With r2SCAN, we obtain for RhPd8Pt2 in No. 12 a volume of 14.9 Å³ per atom. With PET-MAD-S 1.6 (machine-learned potential), we obtain for Ta4Nb7 in No. 2 ((001) in-plane biaxial strain of -1.5%) a volume of 18.1 Å³ per atom. Calculations on MnIrBi3 in No. 65 with PBEsol yield a volume of 24.3 Å³ per atom. Calculations on C13H19AlCl2N2 in No. 15 with r2SCAN+rVV10 yield a volume of 10.3 Å³ per atom. With r2SCAN, we obtain for OsPt15B16 in Cm a volume of 11.6 Å³ per atom. With PBEsol, we obtain for CsNaZn2As2 in No. 99 a volume of 25.5 Å³ per atom. Calculations on SnGeSi4N8 in Pm with PBEsol yield a volume of 11.6 Å³ per atom. Experimentally, PdSe (P42/mbc) has a volume of 19.50 Å³/atom (153 K, diffraction). With r2SCAN, we obtain for palladium(II) selenide (PdSe) in No. 135 a volume of 20.1 Å³ per atom. Calculations on TiAu6Zn in No. 123 with LDA yield a volume of 16.2 Å³ per atom. Calculations on Tl2Cd3Br8 in No. 12 with r2SCAN+rVV10 yield a volume of 33.3 Å³ per atom. With LDA, we obtain for TiMo2AlC2 MAX phase a volume of 11.7 Å³ per atom. With WC, we obtain for VMo in No. 65 a volume of 14.2 Å³ per atom. Experimentally, BaCu2Se2 (Pnma) has a volume of 21.75 Å³/atom (diffraction). Calculations on BaCu2Se2 in Pnma with r2SCAN+rVV10 yield a volume of 21.3 Å³ per atom. Calculations on InGa5P5Sb in No. 156 with SevenNet-0 (machine-learned potential) yield a volume of 23.0 Å³ per atom. With PET-OMat-S (machine-learned potential), we obtain for SrBaNI in No. 187 a volume of 30.1 Å³ per atom. With MS0, we obtain for KCu3SSe in No. 156 a volume of 24.5 Å³ per atom. With r2SCAN, we obtain for ScAl5N6 in No. 156 ((0001) in-plane biaxial strain of -1.5%) a volume of 10.8 Å³ per atom. Calculations on MgZnLa2In2 in Immm with SOGGA yield a volume of 26.2 Å³ per atom. Experimentally, KZnB3O6 (P-1) has a volume of 12.24 Å³/atom (93 K, diffraction). Calculations on KZnB3O6 in No. 2 with r2SCAN yield a volume of 12.3 Å³ per atom. Measurements on K3SbTe3 (P213) find a volume of 40.09 Å³/atom (diffraction). With r2SCAN+rVV10, we obtain for K3SbTe3 in No. 198 a volume of 39.1 Å³ per atom. Calculations on CuGaSeS in No. 9 with r2SCAN+D3(BJ)-ATM yield a volume of 19.9 Å³ per atom. Calculations on Ce2OSBr2 in Pmc21 with r2SCAN+rVV10 yield a volume of 26.0 Å³ per atom. With optPBE-vdW, we obtain for CsVF6 in F-43m a volume of 22.2 Å³ per atom. With r2SCAN, we obtain for MgZnSi in No. 189 a volume of 16.6 Å³ per atom.